We ran r²SCAN on Co3Si in Fm-3m and found that its maximum local magnetic moment is 1.81 Bohr magnetons, its Js is 1.18 T, its modulus of the electron spin polarization P(EF) is 53 % and its lowest energy among non-FM spin configurations, referenced to FM is 133 meV per magnetic atom.
When tetragonal Rh₃MnP in #129 is calculated with r²SCAN, the maximum local magnetic moment is 3.75 Bohr magnetons, the Js is 0.00 T, the modulus of the electron spin polarization P(EF) is 0.0 % and the lowest energy among non-FM spin configurations, referenced to FM is -213 meV per magnetic atom.
We ran r2SCAN+U on rhombohedral Mo₃VO₆ in #155 and found that its maximum local magnetic moment is 1.71 Bohr magnetons, its Js is 0.00 T and its lowest energy among non-FM spin configurations, referenced to FM is -159 meV per magnetic atom.
We ran r²SCAN on tetragonal Co₃FeH in #107 and found that its maximum local magnetic moment is 2.73 Bohr magnetons, its Js is 1.98 T, its modulus of the electron spin polarization P(EF) is 66 % and its lowest energy among non-FM spin configurations, referenced to FM is 176 meV per magnetic atom.
When CrKS2 (R-3m) is measured, the ordered moment is 3.04 μB (for Cr, powder neutron diffraction). When O3-CrKS₂ is calculated with r2SCAN+rVV10 (remark: the magnetic order is undecided), the maximum local magnetic moment is 2.83 Bohr magnetons, the Js is 0.43 T and the lowest energy among non-FM spin configurations, referenced to FM is 0.0 meV per magnetic atom.
When Cr4KO8 (I4/m) is measured, the saturation moment per atom is 0.68 μB. When hollandite Cr₄KO₈ is calculated with r2SCAN+U, the maximum local magnetic moment is 2.00 Bohr magnetons, the Js is 0.75 T, the modulus of the electron spin polarization P(EF) is 100 % and the lowest energy among non-FM spin configurations, referenced to FM is 23 meV per magnetic atom.
Experimentally, FeNaO2 (Pna21) has an ordered moment of 4.2 μB (β, for Fe, 290 K). Experimentally, FeNaO2 (R-3m) has a saturation moment per atom of 1.25 μB (in a saturating field, pulsed-field magnetization to 25 T). When orthorhombic FeNaO₂ in #33 is calculated with HSE06, the maximum local magnetic moment is 3.74 Bohr magnetons, the Js is 0.00 T and the lowest energy among non-FM spin configurations, referenced to FM is -282 meV per magnetic atom.
We ran r2SCAN+U on cubic Mn₃Si₃B₂O₁₂ in #230 and found that its maximum local magnetic moment is 4.27 Bohr magnetons, its Js is 0.00 T and its lowest energy among non-FM spin configurations, referenced to FM is -6 meV per magnetic atom.